Calculated properties

r²SCAN+U gives triclinic PdCoAg2F6 (space group P-1) a modulus of elasticity in shear of 15.7 GPa, a Young's modulus E of 43.0 GPa, a Poisson ratio of 0.37, a density of 6.21 g cm⁻³, an incompressibility K of 49.6 GPa and a universal elastic anisotropy (A_U) of 2.7.
r2SCAN predicts that rhombohedral BaRuB2O6 (space group R-3c) has a modulus of elasticity in shear of 30.5 GPa, a Young's modulus E of 83.6 GPa, a Poisson ratio of 0.37, a density of 4.78 g cm⁻³, an incompressibility K of 95.1 GPa and a universal elastic anisotropy (A_U) of 2.5.
r2SCAN gives hexagonal ZnIrBa (space group P63/mmc) a modulus of elasticity in shear of 25 GPa and a Young's modulus E of 66 GPa.
r2SCAN gives Ta3V10S24 (space group Cm) a modulus of elasticity in shear of 33 GPa and a Young's modulus E of 78 GPa.
r2SCAN predicts that monoclinic V3BiBa2O11 (space group P21/c) has a modulus of elasticity in shear of 25.2 GPa, a Young's modulus E of 66.0 GPa, a Poisson ratio of 0.31, a density of 5.07 g cm⁻³, an incompressibility K of 55.8 GPa and a universal elastic anisotropy (A_U) of 1.3.
r²SCAN+rVV10 predicts that half-Heusler yttrium platinum bismuth has a modulus of elasticity in shear of 48.0 GPa, a Young's modulus E of 124 GPa, a Poisson ratio of 0.30, a density of 11 g cm⁻³, an incompressibility K of 101 GPa and a universal elastic anisotropy (A_U) of 0.00.
r2SCAN gives orthorhombic hafnium(IV) oxide (space group Pca21) a modulus of elasticity in shear of 119 GPa, a Young's modulus E of 302 GPa, a Poisson ratio of 0.27, a density of 10.5 g cm⁻³, an incompressibility K of 222 GPa and a universal elastic anisotropy (A_U) of 0.18. Measurements on HfO2 (P21/c) find a shear modulus of 109.2 GPa (powder, sonic resonance at room temperature). Measurements on HfO2 (PbCl2 type, Pnma) find a bulk modulus of 340 GPa. Measurements on HfO2 (monoclinic, P21/c) find a Young's modulus of 240 GPa (298 K). Measurements on HfO2 (phase not stated) find a Poisson's ratio of 0.25 (bulk value) and a density of 10.2 g/cm³.
r²SCAN+rVV10 predicts that cubic Bi12Ir4Ca (space group Im-3) has a modulus of elasticity in shear of 39.9 GPa, a Young's modulus E of 104 GPa, a Poisson ratio of 0.30, a density of 11.9 g cm⁻³, an incompressibility K of 87.3 GPa and a universal elastic anisotropy (A_U) of 0.68.
r²SCAN+U gives tetragonal MgCu5O8 (space group I-4m2) a modulus of elasticity in shear of 65 GPa and a Young's modulus E of 174 GPa.
r²SCAN+rVV10 gives tetragonal VCu2S4 (space group P-42m) a modulus of elasticity in shear of 12.6 GPa, a Young's modulus E of 33.1 GPa, a Poisson ratio of 0.31, a density of 3.56 g cm⁻³, an incompressibility K of 23.1 GPa and a universal elastic anisotropy (A_U) of 8.7.
r2SCAN gives Al (space group Fm-3m) a modulus of elasticity in shear of 42 GPa and a Young's modulus E of 110 GPa. In the lab, Al (Fm-3m) shows a shear modulus of 26 GPa (fcc) and a Young's modulus of 70 GPa (bulk).
r²SCAN+rVV10 predicts that rhombohedral GaInAsP (space group R3m) has a modulus of elasticity in shear of 38 GPa and a Young's modulus E of 98 GPa.
r2SCAN gives orthorhombic NbTa4Ti5Cu5O25 (space group Pnma) a modulus of elasticity in shear of 24 GPa and a Young's modulus E of 68 GPa.
r2SCAN gives YRhSn2 (space group Cmcm) a modulus of elasticity in shear of 38.5 GPa, a Young's modulus E of 102 GPa, a Poisson ratio of 0.33, a density of 8.19 g cm⁻³, an incompressibility K of 97.8 GPa and a universal elastic anisotropy (A_U) of 1.1.
r2SCAN predicts that orthorhombic FeMn3Nb4 (space group Pmmm) has a modulus of elasticity in shear of 89.5 GPa, a Young's modulus E of 236 GPa, a Poisson ratio of 0.32, a density of 8.61 g cm⁻³, an incompressibility K of 219 GPa and a universal elastic anisotropy (A_U) of 0.39.
r2SCAN gives ZrCu3Si2 (space group C2/m) a modulus of elasticity in shear of 66.7 GPa, a Young's modulus E of 174 GPa, a Poisson ratio of 0.31, a density of 6.69 g cm⁻³, an incompressibility K of 151 GPa and a universal elastic anisotropy (A_U) of 0.76.